monoclinic In$_{2}$Si$_{2}$O$_{7}$ (C2/m, monoclinic), germanium substitutional on oxygen (Ge$_\text{O}$) (site 3 of 3), 1/28 substitution / rev-vdW-DF2 / computed widest gap near the Fermi level: 1.055 eV / computed gap between filled and empty levels: 1.055 eV
orthorhombic CdZn$_{3}$S$_{3}$Se (Pmm2, orthorhombic), neutral vacant sulfur site (Vac$_\text{S}$) (site 2 of 3), 32-atom supercell / DFT-HSE06 / computed widest gap near the Fermi level: 2.497 eV / computed gap between filled and empty levels: 2.497 eV
tetragonal SnGeSi$_{4}$N$_{8}$ (I-4, tetragonal) / DFT-HSE06 / computed widest gap near the Fermi level: 4.179 eV / computed gap between filled and empty levels: 4.179 eV
alpha-Sb$_{2}$Te$_{3}$, boron substitutional on antimony (B$_\text{Sb}$), 1/14 substitution / HSE06+D3 / computed widest gap near the Fermi level: 0.872 eV / computed gap between filled and empty levels: 0.872 eV; vs experiment: undoped Sb2Te3 (R-3m): band gap 0.3 eV (300 K)
trigonal Rb$_{3}$NaBe$_{2}$F$_{8}$ (P-3m1, trigonal), neutral sodium self-interstitial (Na$_\text{i}$), 28-atom supercell / DFT-r2SCAN / computed widest gap near the Fermi level: 6.830 eV / computed gap between filled and empty levels: 0.000 eV
ZnSnPSb (Cc) / r2SCAN+rVV10 / computed widest gap near the Fermi level: 0.590 eV / computed gap between filled and empty levels: 0.590 eV
wadsleyite (Mg2SiO4) (Imma), Cr substituting for Si, 1 in 4 / DFT-HSE06 / computed widest gap near the Fermi level: 3.856 eV / computed gap between filled and empty levels: 3.856 eV / net spin moment of the cell: 2 μB; vs experiment: undoped Mg2SiO4 (forsterite, Pnma): band gap 8.8 eV (298 K, approximate value)
hexagonal ZnTe (P6$_{3}$mc, hexagonal), tin substitutional on zinc (Sn$_\text{Zn}$), 1/18 substitution / DFT-HSE06 / computed widest gap near the Fermi level: 1.137 eV / computed gap between filled and empty levels: 1.137 eV; vs experiment: ZnTe (P63mc): band gap 2.3 eV (nanostructure, micro-photoluminescence of single nanowires at room temperature)
monoclinic Al$_{7}$As$_{4}$Sb$_{3}$ (Cm, monoclinic), neutral antimony antisite on the arsenic site (Sb$_\text{As}$) (site 1 of 4), 28-atom supercell / optB88-vdW / computed widest gap near the Fermi level: 0.943 eV / computed gap between filled and empty levels: 0.943 eV; vs experiment: Al7As4Sb3 (alloy, F-43m): band gap 1.64 eV (film, photocurrent spectrum)
cubic NaPbIrH$_{6}$ (F-43m, cubic), manganese substitutional on iridium (Mn$_\text{Ir}$), 1/4 substitution / DFT-PBEsol / computed widest gap near the Fermi level: 0.821 eV / computed gap between filled and empty levels: 0.000 eV
Ca2LaBiO6 (R-3), S substituting for O, 2.38% S / HISS+SOC / computed widest gap near the Fermi level: 4.079 eV / computed gap between filled and empty levels: 4.079 eV
scheelite-type YVO4 (I41/a), Ag substituting for Y, 1 in 4 / DD-RSH-CAM (remark: doubtful) / computed widest gap near the Fermi level: 2.797 eV; vs experiment: undoped YVO4 (zircon, I41/amd): band gap 3.8 eV (single crystal, optical absorption and reflectance)
tetragonal Sc$_{2}$InAl$_{2}$N$_{5}$ (I4mm, tetragonal), titanium substitutional on scandium (Ti$_\text{Sc}$) (site 2 of 2), 1/10 substitution / DFT-r2SCAN (remark: doubtful: the cells may differ in a second way, such as a distortion that only some of them made, so their differences needn't come from the stated change) / computed widest gap near the Fermi level: 0.871 eV / computed gap between filled and empty levels: 0.000 eV
triclinic V$_{2}$O$_{3}$F$_{3}$ (P1, triclinic) / DFT-PBEsol / computed widest gap near the Fermi level: 1.278 eV / computed gap between filled and empty levels: 0.290 eV
molybdite (MoO$_{3}$), gadolinium substitutional on molybdenum (Gd$_\text{Mo}$), 25% Gd-doped / DSH / computed widest gap near the Fermi level: 3.034 eV / computed gap between filled and empty levels: 3.034 eV / net spin moment of the cell: 6 μB / largest spin moment on one atom: 6.937 μB; vs experiment: undoped MoO3 (orthorhombic alpha-MoO3, Pnma): band gap 3.2 eV
tetragonal Na$_{2}$CdSnS$_{4}$ (I-4, tetragonal), lithium substitutional on sodium (Li$_\text{Na}$) (site 2 of 2), 1/8 substitution / DFT-HSE06 / computed widest gap near the Fermi level: 3.083 eV / computed gap between filled and empty levels: 3.083 eV
Ba₄CeMn₃O₁₂ (R3̄m, no. 166), P at the O position (6-fold site), substitution level 1/36 / DSH (remark: not the ground state) / computed widest gap near the Fermi level: 2.355 eV / computed gap between filled and empty levels: 2.355 eV / net spin moment of the cell: 28 μB / largest spin moment on one atom: 3.397 μB
trigonal RbLiTeCl$_{6}$ (P312, trigonal), neutral krypton interstitial defect (Kr$_\text{i}$), 27-atom supercell / DFT-HSE06 / computed widest gap near the Fermi level: 3.660 eV / computed gap between filled and empty levels: 3.660 eV
K2NiPbN6O12 (Fm-3), Se substituting for N, 1 in 12 / DFT-PBEsol / computed widest gap near the Fermi level: 0.561 eV / computed gap between filled and empty levels: 0.561 eV
GaAl5P4As2 (P3m1), neutral Al-on-As antisite (next to 4 Al), 36-atom cell / DFT-HSE06 / computed widest gap near the Fermi level: 0.388 eV / computed gap between filled and empty levels: 0.000 eV